We ran GFN1-xTB (tight binding) on face-centered cubic palladium (at 20 GPa) and found that its volume is 14 Å³ per atom. Measurements on Pd (Fm-3m) at ambient pressure find a volume of 14.75 Å³/atom (diffraction).
We ran DFT (PBEsol) on VWC (I-4m2) (remark: without LO-TO splitting) and found that its top optical phonon is 847 cm⁻¹.
When Tc₃Si₂ (I4/mmm) is calculated with DFT (r2SCAN), the energy of formation is -0.4 eV per atom.
We ran a calculation of effective masses (r2SCAN on HSE06's structure, without spin-orbit coupling) on MgCdSn2O6 (R3) and found that its hole mass in the lightest direction is 3.18 mₑ, its hole mass in the heaviest direction is 6.43 mₑ, its holes' distance to the next band at their edge is 0.07 eV, its electrons' least distance to the next band, among the states near their edge is 3.87 eV and its holes' least distance to the next band, among the states near their edge is 0.00 eV.
When TaCuAl₁₀ (R3̄) (+2% uniaxial strain along [0001]) is calculated with DFT (PBEsol), the density of states within about 0.4 eV of the Fermi level is 0.445 states/eV per atom, the energy relative to the unstrained cell is 2.328 meV/atom and the uniaxial stress, positive in tension is 2.256 GPa.
We ran DFT (PBEsol) on zincblende indium phosphide (-2% biaxial strain in the (110) plane) and found that its bulk modulus is 74 GPa. As measured, unstrained InP (F-43m) has a bulk modulus of 72.5 GPa.
When PbNbS₂ (P6₃/mmc) is calculated with phonons alone in r2SCAN, at 300 K, the mean free path of electrons at 300 K in r2SCAN is 15.3 nm.
We ran r2SCAN+rVV10 on copper iron selenide (P4̄2m) and found that its largest atomic moment is 3.25 μB and its magnetisation is 0.00 T.
We ran DFT (r2SCAN) on RuRhZnSb (P4/nmm) and found that its density is 10.86 g/cm³, its cohesive energy is 4.22 eV/atom and its states at Fermi level is 0.34 per eV per atom.
We ran r2SCAN+U on NiMn₂MoO₆ (R3) and found that its density is 5.44 g/cm³.
We ran DFT (r2SCAN) on L12 Pt₃Cu (Pm3̄m) and found that its resistivity at 300 K is 9 μΩ cm.
We ran r2SCAN+D3 on Cd(OH)2 (P31m) and found that its calculated band gap is 2.2 eV. When Cd(OH)2 (P-3m1) is measured, the band gap is 4.45 eV (nanostructure, 40 nm, optical absorption).
We ran DFT (r2SCAN) on CaFe2As2 (I4/mmm) and found that its highest vibration at Γ, without the longitudinal shift is 266 cm⁻¹, its lowest optical vibration is 109 cm⁻¹ and its frequency of Ca in step with its own copies is 111 cm⁻¹.
We ran DFT (r2SCAN) on NaSbBr₃F (P1̄) and found that its energy of formation is -1.4 eV per atom.
We ran DFT (r2SCAN) on GdTa₃H₈ (Pm3̄m) and found that its largest atomic moment is 6.83 μB, its magnetisation is 0.00 T, its size of the spin polarisation at Fermi level is 0.0 % and its lead of parallel spins over the best other order is -10 meV per magnetic atom.
We ran r2SCAN with spin-orbit coupling on BaCdSbF (P4/nmm) and found that its band gap by r2SCAN with spin-orbit coupling is 0.37 eV and its topological band gap by r2SCAN is 0.00 eV.